DFT results

r2SCAN + spin-orbit coupling predicts that holes in LaYCu2O2S2 (space group P4mm) has a maximum power factor per unit relaxation time (PF/τ) at 300 K of 12 ×10¹⁰ W/(m K² s), a maximum power factor per unit relaxation time (PF/τ) at 600 K of 24 ×10¹⁰ W/(m K² s) and a maximum power factor per unit relaxation time (PF/τ) at 900 K of 35 ×10¹⁰ W/(m K² s).
r2SCAN with spin-orbit coupling in second variation gives MnAl5 (space group P-62m) an orbital magnetic moment of the most magnetic atom (r2SCAN) of 0.011 μ_B.
r2SCAN+rVV10 gives Rb2NbI2Cl4 (space group Fmmm) a principal component of the electric field gradient at the rubidium site of 1.76 ×10²¹ V/m², an asymmetry parameter η of the Rb EFG tensor of 0.44, a magnitude of e²qQ/h at the Rb site of 5.67 MHz, a highest Rb NQR frequency of 2.93 MHz, a principal component of the electric field gradient at the niobium site of -7.45 ×10²¹ V/m² and an asymmetry parameter η of the Nb EFG tensor of 0.97.
r2SCAN predicts that Cu2ZrSi (space group Cmcm) has a magnitude of e²qQ/h at the Zr site of 14.3 MHz, a highest Zr NQR frequency of 3.86 MHz, a principal component of the electric field gradient at the silicon site of 3.49 ×10²¹ V/m² and an asymmetry parameter η of the Si EFG tensor of 0.57.
r2SCAN predicts that the (001) surface of Cr2P5O16 (space group P2/c) (ending in O over O and P) has a γ_surf of 0.81 J/m2.
r2SCAN gives GaAl (space group I41/amd) an interband ε2 at 3 eV of 4.9 and an interband ε2 at 5 eV of 0.93.
r2SCAN gives Mg2Pd3Zn6 (space group P-1) a real part of the dielectric function at 633 nm of -11 and an optical dielectric constant (imaginary part, 633 nm) of 15.
LDA predicts that NaLaZr2O6 (space group Pmn2_1) (remark: doubtful: it includes the strain energy of another functional's geometry) has an energy difference ΔE with respect to the R3 phase of -18.30 meV/atom.
r2SCAN predicts that Mg6AlO8 (space group Fm-3m) (remark: metallic, and in good metals electrons carry most of the heat) has a Pugh's ductility index (B/G) of 1.68, a compressional wave velocity of 8.87 km s⁻¹, a S-wave velocity VS of 5.11 km s⁻¹, a Debye velocity of 5.67 km s⁻¹, a Debye temperature of 791 K and a minimum lattice thermal conductivity of 2.3 W/mK.
r2SCAN + spin-orbit coupling predicts that Na5UO2(HSO4)(SO4)3·H2O (space group P-1) has a VB spin splitting of 0.00 meV, a VB spin-splitting coefficient α of 0.00 eV Å, a conduction-band spin splitting of 0.00 meV and a linear spin-splitting coefficient of the conduction band of 0.00 eV Å.
r2SCAN+rVV10 shifted to the HSE06 gap gives NpHI6 (space group C2/m) a calculated absorption onset relative to the band gap of 0.12 eV, a photon energy hν at the 10 per micron onset of direct absorption of 1.28 eV, a linear absorption coefficient (direct transitions, 589 nm) of 13 per μm and a maximum theoretical PV efficiency for a 0.5-micrometer-thick absorber (direct absorption only) of 12.8 %.
r2SCAN+U+rVV10 gives FeSn2F6 (space group P-1) an average phonon frequency of the Fe atoms of 194 1/cm, an average phonon frequency of the Sn atoms of 106 1/cm and an average phonon frequency of the F atoms of 240 1/cm.
HSE06 gives an aluminum substitutional on germanium neighboring a hafnium substitutional on germanium (Al_{Ge}–Hf_{Ge}) in hexagonal GeO2 a binding energy Eb (energy cost of separating the pair) for EF = Ev + Eg/2 of -0.12 eV, a binding energy Eb (energy cost of separating the pair) for n-type limit, EF = Ec of -0.12 eV and a binding energy Eb (energy cost of separating the pair) for neutral defects of 0.13 eV.
r2SCAN gives Na7O2(PO4) (space group P2_1) a B0 of 51 GPa.
r2SCAN gives PdAg2Au (space group P4/mmm) an E_form of -0.12 eV per atom.
r2SCAN gives V4MnRu (space group P4/mmm) a real part of the dielectric function at 633 nm of 8.5 and an optical dielectric constant (imaginary part, 633 nm) of 35.
r2SCAN predicts that P2Te2O9 (space group Cc) (remark: signs depend on the cell's orientation) has an electro-optic tensor element r53 of 0.28 pm/V, an electro-optic tensor element r11 of 0.18 pm/V, an electro-optic tensor element r42 of 0.12 pm/V and an electro-optic tensor element r13 of -0.07 pm/V.
r2SCAN+rVV10 predicts that the interface between Au(001) and Nb2C(01−11) (anti-CdI2 type) has an ideal work of separation (W_sep) of 3.10 J/m2, an adhesion energy Wad (capped at twice the metal's surface energy) of 2.79 J/m2, a Young–Dupré contact angle of 0 deg and a vertical distance across the interface of 2.04 Å.
r2SCAN predicts that Ti5Pt6Cu (space group Immm) has a ħω_p of 2.63 eV, an rms electron group velocity at EF of 2.63 ×10⁵ m/s, a figure of merit ρ0λ of 23.5 ×10⁻¹⁶ Ω m², a minimum plasma energy ħω_p of 2.20 eV, a maximum Drude plasma frequency of 3.05 eV and a figure of merit ρλ along the optimal transport axis of 16.8 ×10⁻¹⁶ Ω m².
r2SCAN gives Sc2O3 (space group Pbcn) (on the lattice of In2O3) a softest optical mode frequency at q = 0 (negative if unstable) of 109.0 1/cm, an average ε∞ of 4.577 and a zero-frequency electronic refractive index (directional average) of 2.139. Experiment gives unstrained Sc2O3 (Ia-3) an electronic permittivity of 3.96 (square of refractive index) and a refractive index of 1.994 (at 589 nm).
rev-vdW-DF2 gives Th3N4 (space group R-3m) a calculated band gap of 1.39 eV. Experiment gives Th3N4 (R-3m) a band gap of 1.7 eV.
r2SCAN+rVV10 gives La2Ni2Se5 (space group Pnma) a mean atomic volume of 21.9 Å³/atom.
PBEsol gives a neutral hydrogen monovacancy (V_{H}) in SrHOI (space group P6_3mc) (32-atom simulation cell) a total spin moment per cell of 0.962 μ_B and a maximum local spin moment of 0.553 μ_B.
r2SCAN+rVV10 gives C19H17NO3 (space group P-1) an energy separation ΔE to the next valence band of 0.07 eV.